{"formula": "YSc2Pd4Ga", "sg": "R-3m, no. 166", "xc": "r²SCAN", "electric field gradient Vzz at Y [×10²¹ V/m²]": -1.28, "asymmetry parameter of the electric field gradient at Y": 0.00, "electric field gradient Vzz at Sc [×10²¹ V/m²]": 3.70, "asymmetry parameter of the electric field gradient at Sc": 0.00, "modulus of the scandium nuclear quadrupole coupling e²Qq/h [MHz]": 19.7, "position of the highest-frequency peak in the scandium NQR spectrum [MHz]": 4.21}
{"formula": "Rb2Ag2SeS", "sg": "Amm2, no. 38", "xc": "r²SCAN+rVV10", "nearest-neighbour Ag–S distance [angstrom]": 2.38, "nearest-neighbour Ag–Se distance [angstrom]": 2.48, "nearest-neighbour Rb–S distance [angstrom]": 3.29, "nearest-neighbour Rb–Se distance [angstrom]": 3.35}
{"formula": "Fe3VSe4", "sg": "P-4", "case": "at 600 K", "xc": "r²SCAN", "lattice thermal conductivity κL in the a direction [W m⁻¹ K⁻¹]": 2.5, "κL along b [W m⁻¹ K⁻¹]": 2.5, "c-axis lattice thermal conductivity [W m⁻¹ K⁻¹]": 2.6}
{"formula": "Ce4NbO10", "sg": "R-3m", "xc": "r²SCAN+U", "interband contribution to ε2 at 0.5 eV": 0.75, "interband contribution to ε2 at 0.75 eV": 0.17, "interband contribution to ε2 at 1 eV": 0.34, "interband contribution to ε2 at 1.25 eV": 0.42, "interband contribution to ε2 at 1.5 eV": 0.18, "interband contribution to ε2 at 2 eV": 0.13}
{"formula": "CuFe7Si4O16", "sg": "Pc, no. 7", "case": "(010) face, on: cation", "xc": "r²SCAN+U", "E_ads(H2O) on a metal or metalloid ion [eV]": -0.97, "E_ads(NH3) on a metal or metalloid ion [eV]": -1.24, "adsorption energy difference (H2O minus NH3) at a metal or metalloid cation site [eV]": 0.27}
{"formula": "Ca3GeS4", "sg": "Pmm2, no. 25", "xc": "r²SCAN", "theoretical smallest direct gap [eV]": 1.36}
{"formula": "Rb2NaScCl6", "sg": "Fm-3m, no. 225", "xc": "r²SCAN+rVV10", "energy offset between the first and second valence bands [eV]": 0.00}
{"formula": "MgZn3O4", "sg": "Cc, no. 9", "case": "neutral Zn-site vacancy (VZn) (site 2 of 3), simulation box of 32 atoms", "xc": "HSE06", "theoretical width of the largest electronic gap close to EF [eV]": 1.691, "theoretical E_gap (HOMO-LUMO) [eV]": 0.253, "net spin magnetisation per cell [Bohr magnetons]": 2, "maximum spin magnetic moment on a single atom [Bohr magnetons]": 0.472, "observed": "MgZn3O4 (alloy, P63mc): band gap 3.83 eV (film, optical absorption)"}
{"formula": "CaLaGaO4", "sg": "Pnma", "xc": "r²SCAN", "Ca-projected mean phonon frequency [cm-1]": 235, "La-projected mean phonon frequency [cm-1]": 133, "Ga-projected mean phonon frequency [cm-1]": 247, "O-projected mean phonon frequency [cm-1]": 397}
{"formula": "BaSi2O5", "sg": "Cmce", "xc": "r²SCAN", "shear modulus [GPa]": 37, "Young's modulus [GPa]": 100}
{"formula": "FeV(PO4)2F2", "sg": "P-1, no. 2", "xc": "r²SCAN+U", "electron DOS mass mde [m₀]": 4.8, "effective density of states in the conduction band at 300 K [per cm³]": 2.6e+20, "splitting between the lowest CB and the next like-spin CB [eV]": 0.01, "effective hole mass [m₀]": 3.6, "hole density-of-states effective mass [m₀]": 7.2, "hole effective density of states (Nv) at 300 K [per cm³]": 4.8e+20}
{"formula": "SrMnTaO5", "sg": "C2/c, no. 15", "xc": "r²SCAN+U", "energy separation to the next valence band of the same spin [eV]": 0.11}